Computed values

With PBEsol, we obtain for VCu$_{2}$LiS$_{4}$ in P-42m, #111 a theoretical band gap of 0.9 eV.
Calculations on SnGaCaH in P3m1, #156 with PBEsol yield a volume of 20 Å³ per atom. Experiment gives it a volume of 20.68 Å³/atom (diffraction).
With GW (G0W0@PBEsol), we obtain for TiPbO$_{3}$ in Pm-3m, #221 (with the lattice vectors of PbHfO$_{3}$) a theoretical band gap of 2.6 eV.
Calculations on Pt$_{2}$CoRuSi$_{8}$ in P4mm, #99 with MACE-MPA-0 (machine-learned potential) yield a bulk modulus of 148 GPa.
With PBEsol, we obtain for γ-AlTi in P4/mmm, #123 (under 15 GPa pressure) (remark: without LO-TO splitting) a top optical phonon of 373 cm⁻¹.
Calculations on WNb$_{2}$CaSe$_{6}$ in P-62m, #189 with r2SCAN yield a volume of 23 Å³ per atom.
Calculations on Na2Cu2ZnSe3 in P63mc with r2SCAN yield a volume of 20 Å³ per atom.
With r2SCAN, we obtain for the (111) surface plane of Rh$_{2}$SrB$_{2}$ in Fddd, #70 a work function of 2.6 eV.
With r2SCAN+rVV10, we obtain for PdNaCs$_{2}$Cl$_{6}$ in I4/mmm, #139 a density of 3.70 g/cm³, an energy above competing phases of 6 meV/atom and a cohesive energy of 3.21 eV/atom.
With r2SCAN+rVV10, we obtain for B1 AgBr a holes' distance to the next band at their edge of 0.00 eV, a holes' least distance to the next band, among the states near their edge of 0.00 eV, a distance from the electrons' edge to the other spin's of 0.00 eV, a distance from the holes' edge to the other spin's of 0.00 eV, a mean mass of the heavier carrier of 0.66 mₑ and a ratio of the heavier carrier's mean mass to the lighter one's of 3.00.
Calculations on HfIr in P4/mmm with r2SCAN yield a density of 17.83 g/cm³, an energy above competing phases of 97 meV/atom, a cohesive energy of 7.70 eV/atom and a states at Fermi level of 0.74 per eV per atom.
With PET-OMAD-S (machine-learned potential), we obtain for wulfenite (MoPbO$_{4}$) in I4$_{1}$/a, #88 (remark: without LO-TO splitting) a top optical phonon of 848 cm⁻¹. Measurements on it find a highest zone-centre phonon of 876 cm⁻¹ (tetragonal wulfenite, powder, Raman spectroscopy).
Calculations on ordered Cd$_{0.5}$Zn$_{0.5}$Cl$_{2}$ in Pc, #7 with r2SCAN+rVV10 yield a density of 3.53 g/cm³ and a cohesive energy of 2.78 eV/atom.
With HSE06, we obtain for SmSI in R-3m, #166 (remark: 4f levels left out) a theoretical band gap of 3.3 eV.
With HSE06, we obtain for SnBa$_{2}$Cs$_{2}$Te in P2$_{1}$/m, #11 a theoretical band gap of 0.7 eV.
With r2SCAN, we obtain for BiLaO$_{2}$Se in Amm2, #38 (spin-paired calculation) a density of 7.57 g/cm³ and a cohesive energy of 5.08 eV/atom.
Calculations on BaSmCu2O5 in P4/mmm with r2SCAN yield an energy of formation of -2.1 eV per atom.
With the Wannier-Mott model (on r2SCAN's masses and permittivity), we obtain for NaLiTe in Pnma a radius of the exciton by the Wannier-Mott model of 16.1 Å and a binding energy of the exciton by the Wannier-Mott model of 0.091 eV.
With r2SCAN, we obtain for Co$_{4}$KS$_{4}$ in I4/m, #87 a density of 4.01 g/cm³, an energy above competing phases of 88 meV/atom, a cohesive energy of 4.07 eV/atom and a states at Fermi level of 0.33 per eV per atom.
With GFN1-xTB (tight binding), we obtain for fluorite-type CoSi$_{2}$ in Fm-3m, #225 (remark: without LO-TO splitting) a top optical phonon of 337 cm⁻¹.
With r2SCAN, we obtain for TbNiAl4Ge2 in R-3m (remark: 4f levels left out) a theoretical band gap of 0.0 eV.
With HSE06, with the vacuum from r2SCAN+rVV10, we obtain for the (101) surface of HgCd2F6 in Immm a surface ionisation energy by HSE06 of 9.16 eV and a surface electron affinity by HSE06 at the most stable face of 5.11 eV.
Calculations on TaP$_{2}$ in P6/mmm, #191 with PBEsol yield a volume of 14 Å³ per atom.
Calculations on USn3 in Pm-3m with PBE yield a largest atomic moment of 2.11 μB, a magnetisation of 0.00 T, a size of the spin polarisation at Fermi level of 0.0 % and a lead of parallel spins over the best other order of -90 meV per magnetic atom.